LaCrSi (space group Pnma) by DFT-r2SCAN => energy above the convex hull 44 meV/atom, cohesion energy 4.52 eV/atom, mass density 5.51 g/cm3
Ta$_8$Co$_3$C (space group P422) by DFT-PBEsol => lowest optical phonon frequency at Γ (imaginary shown as negative) -198.6 cm⁻¹
Nd$_2$NiPdO$_5$ (space group P2/m) by DFT-r2SCAN => mass density 7.57 g/cm3, E$_{hull}$ (compound itself excluded from the hull) 28 meV/atom
BeZr$_2$O$_5$ (space group P2$_1$/c) by DFT-r2SCAN => volume per atom 10.9 Å^3/atom
sinoite (disilicon dinitride oxide), (100)-plane biaxial strain: +0.8% by DFT-r2SCAN => cell length a 8.855 Å, b 5.545 Å, lattice constant c 4.895 Å, mass density 2.768 g/cm3, mean NN distance 1.665 Å, shortest center-to-vertex distance in the Si coordination polyhedron 1.624 Å [experiment: Si2N2O (Cmc21): a = 8.843, b = 5.473, c = 4.835 Å (diffraction, on the paper's own axes); unstrained Si2N2O (orthorhombic, Cmc21): density = 2.81 g/cm³ (theoretical (full) density)]
Cs$_2$Ni$_3$Se$_4$ (space group Fmmm) by r2SCAN+rVV10 => mean atoms-in-molecules (AIM) basin volume for Cs 35.6 Å³, mean atoms-in-molecules (AIM) basin volume for Ni 14.8 Å³, mean atoms-in-molecules (AIM) basin volume for Se 29.6 Å³
Zr2N2Se (space group P63/mmc), +1% biaxial strain in the (0001) plane, other dimensions held by v2-sregTM => theoretical bandgap energy 0.51 eV
ordered Ag$_3$In$_{0.5}$Al$_{0.5}$ (space group P4/mmm) by DFT-r2SCAN => elastic constant C$_{11}$ 114 GPa, elastic constant C$_{12}$ 87.4 GPa, elastic constant C$_{13}$ 96.7 GPa, elastic constant C$_{33}$ 109 GPa, elastic constant C$_{44}$ 50.1 GPa, elastic constant C$_{66}$ 40.6 GPa
Pb3CdSe4 (space group P4/mmm), -4.5% uniaxial strain along [110], other dimensions held by MS-B86bl => N(E) within ~0.2 eV of E$_F$ 0.031 states/eV per atom
PbSH2 (space group Cm) by rVV10 (remark: doubtful) => lowest optical phonon frequency at Γ (imaginary shown as negative) -128.2 cm⁻¹
CaLa$_2$PtO$_6$ (space group P2$_1$/c), electron carriers by r2SCAN + SOC => thermoelectric power at room temperature and a carrier density of 1e+18 cm⁻³ -716 μV K⁻¹, thermoelectric power at room temperature and a carrier density of 1e+19 cm⁻³ -518 μV K⁻¹, thermoelectric power at room temperature and a carrier density of 1e+20 cm⁻³ -323 μV K⁻¹, thermoelectric power at room temperature and a carrier density of 1e+21 cm⁻³ -143 μV K⁻¹
Ca2Cd3Se4Te (space group Cm), +2.25% uniaxial strain along [100] by DFT-r2SCAN => volume per atom 25.7 Å^3/atom